According to r2SCAN meta-GGA, Tb2Ni12As7 (space group P-6) has a bulk modulus of 160 GPa.
According to WC, KNbO3 (space group Amm2) (-0.8% biaxial strain in the (010) plane) has a calculated smallest direct gap of 2.964 eV.
According to r²SCAN with HSE06 band edges, N_Se in Sr2Sb2O2Se3 (space group C2/m, No. 12) (4i site, fractional coordinates 0.37, 0, 0.3, growth regime where this defect forms most readily) (remark: By its imaginary polar vibration the perfect crystal would distort at 0 K, and these numbers are for the undistorted form) has a formation energy with Fermi level at valence band top (charge 0) of 2.86 eV and a formation energy with Fermi level at valence band top (charge -1) of 2.86 eV.
According to r2SCAN meta-GGA, Ca3AuGe3 (space group C2/m) has a resistivity times mean free path along worst axis of 120 ×10⁻¹⁶ Ω m².
At the r²SCAN+rVV10 with HSE06 band edges level, cubic Na2O(110) on a cubic BeTe(110) substrate shows a valence offset (film less substrate) of -2.86 eV and a conduction offset (film less substrate) of -1.65 eV.
According to r²SCAN+SOC, BiZnTi (space group I4/mmm, No. 139) has a volume of 20 Å³/atom.
According to HSE06 + spin-orbit coupling, hole transport in CuCsO (space group Cmcm, No. 63) has a Seebeck coefficient at 600 K (doping 1e+18 per cm³) of 685 μV/K, a Seebeck coefficient at 600 K (doping 1e+19 per cm³) of 487 μV/K, a Seebeck coefficient at 600 K (doping 1e+20 per cm³) of 293 μV/K and a Seebeck coefficient at 600 K (doping 1e+21 per cm³) of 118 μV/K.
At the r2SCAN meta-GGA level, Ba5Si2Te (space group I4/mcm) shows a states at Fermi level with spin-orbit coupling of 0.62 per eV per atom.
At the r²SCAN+rVV10 level, a (10-11)-oriented surface of SnCa2Se3 (space group P-3m1, No. 164) (terminated by a half layer of Sn over Se) shows a tensile surface stress averaged over directions of 0.6 N/m.
At the DFT (PBEsol) level, PuSi (space group F-43m, No. 216) (remark: not the ground state) shows a net magnetic moment of 2.5 μB/atom. In the lab, PuSi (Pnma) shows a saturation moment per atom of 0.165 μB (saturation magnetisation).
According to r²SCAN+rVV10, SrMgBiI (space group R-3m) has a mean electron effective mass of 0.37 m_e.
According to r²SCAN+rVV10, cubic RhSi(110) on a rhombohedral RbIO3(11-20) substrate (remark: this method failed a lab check: work of separation) has a work of separation of 0.861 J/m².
At the HSE06 hybrid DFT level, PbS2 (space group Pnnm, No. 58) shows a volume of 28 Å³/atom.
According to PET-MAD-S 1.6 (machine-learned potential), VTi2B2 (space group P4/mbm, No. 127) has a volume of 11 Å³/atom.
According to HSE06 hybrid DFT, the inner-shell 3d5/2 electrons of Te atoms in pyrite-type MgTe2 has a binding energy from the valence band top of 569.40 eV.
According to G0W0+BSE, C2N2 (space group Pbca, No. 61) (+1% biaxial strain parallel to (001)) has a binding energy of the lowest direct exciton of 4.048 eV, an energy of the lowest bright exciton of 6.490 eV and a refractive index at 589 nm with excitons of 1.521. When C2N2 (Pbca) is measured, the refractive index is 1.462 (film, at 670 nm, 100 K, two-laser interferometry).
At the MACE-MPA-0 (machine-learned potential) level, RuCoP2 (space group P2_1/m, No. 11) shows a lowest optical phonon at the zone centre (negative if imaginary) of 76.28 cm⁻¹.
At the DFT (PBEsol) level, Ni3Co3C (space group P31m, No. 157) shows a volume of 10 Å³/atom.
At the r²SCAN+rVV10 level, C16H28N10O10Zn (space group P-1, No. 2) shows an electron mass (at 10° from a) of 7.5 m_e and an electron mass (at 4° from b) of 37 m_e.
At the r2SCAN meta-GGA level, Au6Ba5 (space group Cmmm, No. 65) shows a plasma frequency of 3.11 eV, a rms Fermi velocity of 4.43 ×10⁵ m/s, a resistivity times mean free path of 25.2 ×10⁻¹⁶ Ω m², a lowest plasma frequency of 2.19 eV, a highest plasma frequency of 3.70 eV and a resistivity times mean free path along best axis of 18.7 ×10⁻¹⁶ Ω m².
At the r2SCAN meta-GGA level, WGaNaO5 (space group C2/c, No. 15) shows a distance to the next valence band of 0.09 eV.
At the r2SCAN meta-GGA level, ordered ZnTe0.75S0.25 (space group R3m, No. 160) shows a formation energy of -0.6 eV/atom.
According to r2SCAN meta-GGA, Zn4ZrLa (space group P6/mmm, No. 191) has a quadrupole coupling size (Zr) of 7.61 MHz, a highest NQR line (Zr) of 2.28 MHz, a field gradient Vzz (Zn) of 4.92 ×10²¹ V/m², a field gradient's asymmetry (Zn) of 0.00, a quadrupole coupling size (Zn) of 14.5 MHz and a highest NQR line (Zn) of 4.36 MHz.
At the optB88-vdW level, Tl4CdSb4Se (space group R3m, No. 160) shows a formation energy of 0.1 eV/atom.